First-principles data

Within r²SCAN+U, Cr2Ti3Nb(PO4)6 (P1) is found to have a magnetic moment per atom of 0.00 Bohr magnetons per atom.

Within r2SCAN, Na2CdRh2O6 (C2/m) is found to have an E_form of -1.19 eV per atom.

Within HSE06, the Se_Si defect in a-O45.45Hf18.18Si18.18N18.18 (mean value for the sites sampled) (remark: this method failed its lab check in oxides; a learned potential made the glass; the carrier often lies away from the defect) is found to have an E(+2/+1) - E_VBM of 1.12 eV, an E_CBM - E(+2/+1) of 3.26 eV, an E(+1/0) - E_VBM of 0.75 eV, an E_CBM - E(+1/0) of 3.63 eV, an E(+2/0) - E_VBM of 0.94 eV and an E_CBM - E(+2/0) of 3.45 eV.

C7H11N3O2S (P-1) was studied in r²SCAN+rVV10, where its V/N equals 8.9 Å³/atom. Measurements on it find a volume of 9.69 Å³/atom (273 K, diffraction).

Within r2SCAN, Pt4Sb3SnSr2 (P-4m2) is found to have a Pt 5d electron count per atom (filled states) of 9.2, an E_F-referenced center of mass of the occupied Pt 5d partial DOS of -3.56 eV, a Sn 5s electron count per atom (filled states) of 1.6, an E_F-referenced center of mass of the occupied Sn 5s partial DOS of -7.63 eV, a Sn 5p electron count per atom (filled states) of 2.9 and an E_F-referenced center of mass of the occupied Sn 5p partial DOS of -3.47 eV.

The (110) surface of La3BiO7 (Cmcm) (ending in half a plane of O over 2 O and La, from the bulk band edges) was studied in r2SCAN, where its surface ionization potential equals 5.55 eV.

MoNd2O12Te3 (Pnma) was studied in r²SCAN+rVV10, where its m_e*[010] equals 0.88 m_e, its m_e*[001] equals 2.5 m_e and its conduction-band effective mass along a equals 18 m_e.

the TaN (10-10) (P-6m2)/spinel Co3O4 (100) interface was studied in r²SCAN+rVV10, where its d_min (film–substrate) equals 1.84 Å and its interface dipole (ID) equals 0.329 eV.

Within HSE06+SOC, hole-type charge carriers in cubic GaSb is found to have a (PF/τ)_max (600 K, abs(S) ≥ 100 μV/K) of 12 ×10¹⁰ W/(m K² s) and a (PF/τ)_max (900 K, abs(S) ≥ 100 μV/K) of 29 ×10¹⁰ W/(m K² s).

CaCl6Ti (R-3) was studied in HSE06+BSE, where its binding energy of the first direct exciton equals 1.541 eV, its E_X (lowest bright state) equals 2.247 eV and its onset of the high-absorption region (α ≥ 10/μm) equals 2.217 eV.

Ca4FeN2NiPt2 (I4/mmm) was studied in MACE-MPA-0 (machine-learned potential), where its E_form equals -0.72 eV per atom.

Within r2SCAN, O12Tm6W (R-3) is found to have a conduction-band effective mass parallel to the ab plane of 11 m_e and a m_e*[001] of 4.0 m_e.

BaGe2YZn2 (P-3m1) was studied in r2SCAN, where its dip position in the reflection spectrum equals 420 nm and its reflectivity at the dip equals 36 %.

Within r2SCAN, RuCu3Si8P12 (P1) is found to have an E_form of -0.23 eV per atom.

P-3m1 ZrTe2(0001) on Pm-3m CsPbCl3(100) was studied in r²SCAN+rVV10 with HSE06 band edges (remark: this method failed a lab check: a barrier's change between two metals on one substrate), where its hole injection barrier equals -0.0477 eV.

Cd5Se4Te (R-3m) was studied in PET-MAD-S 1.6 (machine-learned potential), where its lowest ω_opt(Γ) (< 0 if imaginary) equals 36.83 cm^-1.

Within r2SCAN, the (010) surface of CsBr3 (Pnma) (16.4 Å film) is found to have a surface ionization potential of 6.26 eV.

Within HSE06, AlPd5 (C2/m) (at the lattice parameters of Pd5Sn) is found to have an average DOS within approximately ±0.2 eV of the Fermi level of 0.418 states/eV per atom.

A dilute Rh dopant in C49 Si2Ti (Cmcm) was studied in PBEsol, where its E_sol(Rh) equals -0.91 eV, its solution energy of Rh at the solubility limit equals 0.56 eV and its Rh impurity relaxation volume Ω_rel equals 1.7 Å³.

Ga3Al2P4Sb (Imm2) (+1.5% biaxial strain in the (001) plane) was studied in PBEsol, where its strain energy equals 3.430 meV per atom and its mean biaxial stress (tension positive) equals 1.726 GPa.

Ca4Ga2Ge5 (P2/m) was studied in r2SCAN, where its DOS at E_F equals 0.23 per eV per atom.

Within r2SCAN, Ga2Ru (Fddd) is found to have an electric field gradient V_zz at Ru of -3.69 ×10²¹ V/m², an asymmetry parameter of the electric field gradient at Ru of 0.33, a Ru quadrupolar coupling magnitude of 41.0 MHz, a highest zero-field quadrupole resonance frequency of the Ru nuclei of 12.1 MHz, an electric field gradient V_zz at Ga of -7.17 ×10²¹ V/m² and an asymmetry parameter of the electric field gradient at Ga of 0.12.

CoNiY2 (I4_1md) was studied in r2SCAN, where its computed band gap equals 0.00 eV.

Within r2SCAN, Ba2O5Te2 (Pm) is found to have a maximum thickness-shear electromechanical coupling coefficient k² of 17.2 %, a thin-film piezo coefficient e31f (max.) of 0.69 C/m² and a highest figure of merit for piezoelectric energy harvesting of 4.0 GPa.

Ba2O6UV (R-3m) was studied in r²SCAN+U, where its energy above hull (E_hull) equals 0.0 meV per atom and its crystal density equals 7.47 g/cc.

Within r2SCAN, Pt2YZn3 (P6/mmm) is found to have a resistivity–mean free path product along the worst axis of 13.7 ×10⁻¹⁶ Ω m².

Hf2N2S (P63/mmc) was studied in r²SCAN shifted to the HSE06 gap, where its n_⊥c (λ = 589 nm) equals 2.86 and its c-axis refractive index at 589 nm equals 2.87.

Mn2GaC (R-3m) was studied in r2SCAN, where its mean Mn spin moment together with the spin it induces in its surroundings equals 2.39 μB.

Ni7Pt2Cu (P-1) was studied in r2SCAN, where its V/N equals 11.8 Å³/atom.

Ra2InO3F (P4/nmm) was studied in r2SCAN, where its E_g (r2SCAN, no SOC) equals 2.44 eV.

ordered TiTa0.5Nb0.5C2 (P2/m) was studied in r2SCAN, where its DOS at E_F equals 0.30 per eV per atom.

Within r²SCAN with HSE06 band edges, the Vac_Sc defect in KO2Sc (R-3m) (defect formation energy minimized over growth conditions) is found to have a formation energy E_f of the defect with charge +2 for a Fermi level at the top of the valence band of 3.61 eV, a formation energy E_f of the defect with charge +1 for a Fermi level at the top of the valence band of 4.27 eV, a formation energy E_f of the defect with charge -2 for a Fermi level at the top of the valence band of 7.52 eV and a formation energy E_f of the defect with charge -3 for a Fermi level at the top of the valence band of 9.63 eV.